Compound	Symmetry	Case	Method	Calculated band gap [eV]	experimental value
BeZnSe2	R3m	-	r2SCAN	2.90	-
tetragonal CsBrF	P4/mmm, tetragonal	-	optB86b-vdW	0.00	-
Ca2PtH4	I4/mmm	-	r2SCAN	0.35	-
TiO(SO4)	Pnma	-	HSE06	3.71	-
tetragonal K2HfF6	P4/mnc, tetragonal	-	HSE06	9.37	-
orthorhombic HfTi2Nb4P	Cmcm, orthorhombic	-	r2SCAN	0.00	-
orthorhombic RbLiSiP2	Cmme, orthorhombic	-	GW (G0W0 from r2SCAN)	2.27	-
tetragonal Al3PSb2	I-4m2, tetragonal	-	revPBE	0.89	-
CaSc2TlC	P4/mmm	-	r2SCAN	0.00	-
trigonal InGa3Se3S	P3m1, trigonal	biaxially strained by +0.75% in the (0001) plane	PBE+D3(BJ)	0.55	-
tetragonal Lu8Os3O12F24	P-4m2, tetragonal	-	HSE06	5.18	-
orthorhombic In2NP	Pmc2_1, orthorhombic	-	r2SCAN+D4	0.00	-
tetragonal MgOsSi	P4/nmm, tetragonal	-	PBE	0.00	-
tetragonal Hf2VRh	P4/mmm, tetragonal	P4/mmm-ordered, unlike-pair fraction 33%	RPBE	0.00	-
orthorhombic CaPtO2(OH)2	Fdd2, orthorhombic	non-spin-polarized	r2SCAN+rVV10	1.73	-
NiAs-type ScTe	-	-2.4% [0001] uniaxial strain	PBE	0.00	-
tetragonal Ba2ZnN2	I4/mmm, tetragonal	-	HSE06@PBE	1.33	-
tetragonal In2AlN3	I-4m2, tetragonal	+1.2% [001] uniaxial strain	HSE06@PBE	1.46	-
trigonal BeCdSSe	P3m1, trigonal	biaxially strained by -1.2% in the (0001) plane	HSE06@PBE	1.81	-
monoclinic Cu2ZnSiS4	Pc, monoclinic	-	r2SCAN+rVV10	2.16	Cu2ZnSiS4 (phase not stated): optical gap = 3.25 eV (300 K, unpolarized, absorption)
orthorhombic BN	Fmm2, orthorhombic	biaxially strained by -0.5% in the (010) plane	LDA (VWN)	3.28	unstrained BN (h-BN, P63/mmc): band gap = 6.1 eV
(NH4)2S4	I-42d	-	DD-RSH-CAM	4.76	-
rhombohedral SnNb2Se4	R-3m, rhombohedral	-	r2SCAN+rVV10	0.00	-
LaBi2O4Cl	R-3m	-	HSE06	4.00	LaBi2O4Cl (P21/c): band gap = 2.79 eV (powder, optical absorption edge)